Computed values

At the HSE06 + SOC level, hole carriers in NaBC6H3F5 [P21, #4] shows a Seebeck coefficient at room temperature and a carrier concentration of 1e+18 cm⁻³ of 723 μV/K, a Seebeck coefficient at room temperature and a carrier concentration of 1e+19 cm⁻³ of 525 μV/K, a Seebeck coefficient at room temperature and a carrier concentration of 1e+20 cm⁻³ of 329 μV/K and a Seebeck coefficient at room temperature and a carrier concentration of 1e+21 cm⁻³ of 147 μV/K.
According to DFT-r2SCAN, Cu2Pt [I41/amd, #141] has a plasma frequency ωp of 4.86 eV, a √⟨v_F²⟩ of 4.40 ×10⁵ m/s, an interconnect figure of merit ρλ of 12.0 ×10⁻¹⁶ Ω m², a ħω_p,min of 4.07 eV, a max. plasma freq. of 5.21 eV and a ρλ along the most favorable axis of 10.6 ×10⁻¹⁶ Ω m².
According to DFT-r2SCAN, the Mg4N4Zr (010) surface [P-1, #2] has a surface energy σ of 1.46 J/m².
According to r2SCAN+rVV10, InK3Se6Y2 [C2/m, #12] has an energy above the convex hull of 37 meV/atom, a cohesive energy of the solid of 4.23 eV/atom and a volumetric mass density of 4.35 g/cm3.
At the DFT-HSE06 level, NNbO [C2/m, #12] shows a calculated band gap of 2.69 eV. Experimentally, NNbO (P21/c) has a band gap of 2.1 eV (film).
At the DFT-r2SCAN level, LuMn6Sn6 [P6/mmm] shows a partial DOS of Lu 5d states at EF per eV and Lu atom of 0.52, a partial DOS of Lu 4f states at EF per eV and Lu atom of 0.001, a partial DOS of Mn 3d states at EF per eV and Mn atom of 0.66, a partial DOS of Sn 5s states at EF per eV and Sn atom of 0.024 and a partial DOS of Sn 5p states at EF per eV and Sn atom of 0.25.
According to r2SCAN shifted to the HSE06 gap, DyO8RbW2 [P-3m1, #164] has a real part of the refractive index at 589 nm with the electric field perpendicular to c of 1.73 and an index of refraction along c at a wavelength of 589 nm of 1.78.
According to DFT-r2SCAN, Ti2YZn9 [R-3m, #166] has a Fermi-level density of states of 0.33 per eV per atom.
At the r2SCAN+U level, MnO3Po [Pnma, #62] shows a formation enthalpy of -1.52 eV/atom.
At the DFT-r2SCAN level, InMn2Pt9 [P4/mmm, #123] shows a magnitude of the In quadrupole coupling constant of 26.7 MHz and a position of the highest-frequency peak in the indium NQR spectrum of 4.44 MHz.
At the DFT-PBEsol level, IrLaSr [Cmcm, #63] (on the lattice of SrLaCo) shows a min. optical phonon freq. at Γ (imag. as negative) of 36.94 cm^-1.
At the rVV10 level, Ag2Cs2S4Ti [P42/mcm, #132] shows a calculated minimum direct band gap of 1.78 eV.
At the DFT-r2SCAN level, the (100) surface of KV4O8 [I4/m] (ending in half a plane of K over O) shows a work function φ of 3.74 eV.
At the r2SCAN+rVV10 with HSE06 band edges level, a missing Ge atom in GeK4Se4 [P-43n, #218] (site 6c at 0.25 0.5 0, in the growth that favours it most) (remark: further charges may be stable) shows a defect formation energy with EF halfway between the VBM and CBM of 1.57 eV.
According to DFT-r2SCAN, BiMg6Rh5 [Immm, #71] has a formation enthalpy of -0.42 eV/atom.
At the DFT-PBEsol level, Au2SeSiTe3Zn [P1, #1] shows a volumetric mass density of 7.028 g/cm3, a mean NN distance of 2.505 angstrom, a lattice parameter a of 7.117 angstrom, a unit-cell edge length b of 7.147 angstrom, a c-axis lattice parameter of 9.075 angstrom and a mean first-shell distance at the Zn site of 2.890 angstrom.
At the DFT-r2SCAN level, LaPd6Ge4 [P-6m2] shows an imaginary part of the interband dielectric function at 3 eV of 12 and an imaginary part of the interband dielectric function at 5 eV of 8.1.
According to DFT-r2SCAN, Ac2Cs2O6Pu [C2/m, #12] has an effective electron mass in the a direction of 4.7 m₀, an electron mass parallel to the b-axis of 4.9 m₀ and an effective mass of electrons along the ab-plane normal of 20 m₀.
According to HISS, Ti6Si2P [P-62m] has a calculated band gap of 0.00 eV.
According to DFT-PBEsol, CSi [P3m1, #156] (+1% biaxial strain in the (11-20) plane) has a directionally averaged hole effective mass (harmonic mean) of 0.628 m₀, an energy relative to the unstrained structure of 3.535 meV/atom and an average in-plane stress (tensile positive) of 5.390 GPa. As measured, unstrained CSi (α, hexagonal, P63mc) has a hole mass of 1 m_e.
At the DFT-r2SCAN level, Bi2O2S [P-3m1, #164] shows an average QTAIM atomic volume of Bi of 19.1 Å3, an average QTAIM atomic volume of O of 14.0 Å3 and an average QTAIM atomic volume of S of 26.1 Å3.
At the DFT-r2SCAN level, AlCoSc [P-62m, #189] shows a small-sphere absorption in water over the 400–700 nm range of 14 μm²/μm³ and a small-sphere absorption in water over the 700–1350 nm range of 5.0 μm²/μm³.
According to DFT-r2SCAN, Ca5S6Sr [C2/m, #12] has an avg. on-site spring constant k of Sr of 105 N/m, an avg. on-site spring constant k of Ca of 85 N/m and an avg. on-site spring constant k of S of 90 N/m.
According to r2SCAN+rVV10 with HSE06 band edges, a S-for-O substitution in C18H15CrNO3 [P-1, #2] (site 2i at 0.41 0.1 0.03, in equilibrium with the phases into which the crystal would decompose) has a defect formation energy with EF halfway between the VBM and CBM of 0.96 eV.